DFT results

MoPd₄ [R3̄m, #166], -0.75% (0001) biaxial strain by TM → calculated band gap 0.00 eV
As₂MgZn [P2₁/c, #14] by r2SCAN+rVV10 → calculated band gap 1.00 eV
HfMo₅ [P4/mmm, #123] by PBEsol → calculated band gap 0.00 eV
MgO₃Zn₂ [I4̄m2, #119], -1% (001) biaxial strain by HSE06 → calculated band gap 3.16 eV [lab value: MgO3Zn2 (alloy, P63mc): band gap = 3.99 eV (film, optical transmission)]
Au2Mn [C2/m] by HSE06 → calculated band gap 0.00 eV
Ta4GaSi [I422], on the lattice of Zr4GaSi by vdW-DF-cx → calculated band gap 0.00 eV
NaSe₂Tb [R3̄m, #166] by GW (G0W0 from r2SCAN) (remark: 4f levels left out) → calculated band gap 3.34 eV
ZrMo2O8 [Pmn21], +2% uniaxial strain along [010], other dimensions held by PBEsol+U → calculated band gap 3.37 eV